Simulation summary

With r2SCAN+U, we obtain for KPbCr2F9 [Pnma] an energy above hull (E_hull) of 0.0 meV atom⁻¹, a density ρ of 4.68 g/cm^3 and a ΔEf with SOC of -2.963 eV atom⁻¹.
With r2SCAN+U, we obtain for CaCuGe2O6 [#15] a ΔHf of -2.03 eV atom⁻¹.
Calculations on Ni5CuIn2 [Pbam] with r2SCAN meta-GGA yield a magnitude of the In quadrupole coupling constant of 14.3 MHz and an In NQR frequency ν_NQR (highest line) of 2.36 MHz.
With PET-OMAD-S (machine-learned potential), we obtain for ZrTa3Al2 intermetallic [#42] a lowest zone-center optical phonon frequency (negative if imaginary) of 59.78 cm-1.
With a learned potential, we obtain for SiO2–Sc2O3 glass (92.5 mol% SiO2, 7.5 mol% Sc2O3) a density ρ of 2.325 g/cm^3, a total atomic number density of 66.895 atoms/nm³ and a mean cation coordination number of 4.159.
With r2SCAN+rVV10, we obtain for the potassium lanthanum plutonium sulfide K3La2PuS6 [#12] a ΔHf of -2.12 eV atom⁻¹.
Calculations on zinc-blende CdSe [#216] with WC yield a volume of 28.1 Å³/atom. As measured, CdSe (P63mc) has a volume of 28.05 Å³/atom (diffraction).
Calculations on a zirconium-on-strontium antisite in strontium zirconium oxide Sr2ZrO4 [#55] with r2SCAN with HSE06 band edges (remark: further charges may be stable) yield a 300 K emission peak width (FWHM) for capture of a VBM hole by the +1 charge state of 0.65 eV.
Calculations on Hf2Pd2AlSb [I-42d] with r2SCAN meta-GGA yield a principal component of the electric field gradient at the hafnium site of -9.98 ×10²¹ V/m², a quadrupole asymmetry parameter for hafnium of 0.94, a magnitude of the Hf quadrupole coupling constant of 813 MHz, a Hf NQR frequency ν_NQR (highest line) of 158 MHz, a principal component of the electric field gradient at the aluminum site of -0.25 ×10²¹ V/m² and a quadrupole asymmetry parameter for aluminum of 0.00.
Calculations on ordered In0.5Al0.5P [#115] with r2SCAN meta-GGA yield a computed band gap Eg of 1.91 eV. In experiments on In0.5Al0.5P (alloy, F-43m), the smallest direct gap is 2.61 eV (film, 6e+17 carriers per cm³, p-type cladding layer in laser structure, photoreflectance).
With r2SCAN meta-GGA, we obtain for BaLa2Ag2In2 intermetallic [#166] a width of the hyperbolic region of 0.00 eV and a mean imaginary part of the interband dielectric function from 800 to 2500 nm of 24.
Calculations on the cesium strontium iodide Cs4SrI6 [#167] with r2SCAN+rVV10 (remark: without LO-TO splitting) yield a highest-frequency Γ mode without LO–TO splitting of 131 cm-1.